DFT results

- trigonal Be₂MgTe₂Se [P3m1]: HSE06 calculated band gap 2.76 eV
- monoclinic CdHg₄As₂I₄ [P2₁]: HSE06 calculated band gap 1.63 eV
- HfTaCoNi [Amm2]: HSE12s calculated band gap 0.00 eV
- cubic double perovskite WMnSr₂O₆ [Fm3̄m]: HSE06 calculated band gap 2.76 eV
- monoclinic HgTeSe₂ [C2/m]: HSE06 calculated band gap 0.94 eV
- rhombohedral beryllium zinc telluride (BeZn₄Te₅) [R3m]: PBE0+SOC calculated band gap 2.85 eV
- monoclinic IrBrCl₆ [C2/c]: HSE06 calculated band gap 0.88 eV
- Rb3Hg2Br7 [Cmmm]: r2SCAN+rVV10 calculated band gap 0.23 eV
- tetragonal yttrium nickel platinum phosphide (Y₂Ni₃PtP₄) [P4̄m2]: r2SCAN calculated band gap 0.00 eV
- monoclinic BiIn₂SbO₄ [P2/m]: HSE06 calculated band gap 0.00 eV
- monoclinic Al₃BN₄ [Cm]: HSE06 calculated band gap 5.29 eV
- Cs2Pd(SeO3)2 [C2/m]: HSE06 calculated band gap 3.39 eV
- tetragonal rubidium tin bromide (RbSn₂Br₅) [I4/mcm]: PBE0 calculated band gap 3.82 eV; vs observed: optical gap = 3.2 eV (powder, optical spectroscopy)
- monoclinic potassium tantalum sulfide (K₃Ta₂S₁₁) [C2/c]: r2SCAN+rVV10 calculated band gap 1.90 eV; vs observed: K3Ta2S11 (P21/c): band gap = 2.21 eV (powder, diffuse reflectance)
- trigonal AlGa₂P₂Sb [P3m1], at 1.5 GPa: PBEsol calculated band gap 0.00 eV
- CsCl-type barium monotelluride, -1.5% biaxial strain parallel to (001), zero out-of-plane strain: HSE06 calculated band gap 1.39 eV
- chalcopyrite zinc silicon diarsenide [I4̄2d], under uniaxial strain of +3.6% in the [001] direction: mBJ calculated band gap 1.78 eV; vs observed: unstrained ZnSiAs2 (chalcopyrite, I-42d): band gap = 1.7 eV (300 K, direct)
- SrCa2FeH8 [P-3m1]: HSE06 calculated band gap 3.39 eV
- trigonal ordered Ga₀.₂₅Al₀.₇₅As [P3m1], in the InAl₃As₄ lattice: r2SCAN calculated band gap 1.29 eV; vs observed: unstrained Ga0.25Al0.75As (alloy, F-43m): band gap = 2.0 eV (300 K, indirect, Schottky barrier photoresponse)
- K7SrBi2B15O30 [R32]: HSE06 calculated band gap 4.79 eV
- CsZr2(AsO4)3 [R-3c]: HSE06 calculated band gap 6.62 eV
- SrSiO3 [Pna21]: HSE06 calculated band gap 6.06 eV
- monoclinic indium aluminum gallium nitride (InAl₃Ga₂N₆) [Cm], +3% biaxial strain parallel to (001), zero out-of-plane strain: HSEsol calculated band gap 3.16 eV
- rhombohedral graphite (C) [R-3m]: r2SCAN+rVV10 calculated band gap 0.00 eV; vs observed: C (diamond, Fd-3m): band gap = 5.45 eV (298 K)